DFT results

r2SCAN+rVV10 run on Hg3SbF6 in P-3m1 finished: volume = 17.7 Å³/atom
DFT (PBEsol) run on tetragonal Mo3Ag in P4/mmm, No. 123 finished: volume = 15.7 Å³/atom
DFT (PBEsol) run on trigonal ScInGaN3 in P3m1, No. 156, +1.5% equibiaxial strain in (0001) finished: volume = 11.3 Å³/atom
PET-OMAD-S (machine-learned potential) run on cubic SrF2 in Fm-3m, No. 225, at 5 GPa finished: volume = 15.0 Å³/atom; vs observed: SrF2 (Fm-3m) at ambient pressure: volume = 15.54 Å³/atom (diffraction)
PBE+D3(BJ) run on tetragonal Na2HgO2 in I4/mmm, No. 139 finished: volume = 15.4 Å³/atom; vs observed: volume = 15.58 Å³/atom (diffraction)
hybrid DFT (HSE06) run on triclinic Sr2Hf2Ta2O11 in P-1, No. 2 finished: volume = 12.7 Å³/atom
DFT (r2SCAN) run on FeO2 in P42/mnm, no spin finished: volume = 8.5 Å³/atom; vs observed: FeO2 (P1): volume = 14.21 Å³/atom (diffraction)
r2SCAN+U run on tetragonal NiFe2F6 in P42/mnm, No. 136 finished: volume = 11.9 Å³/atom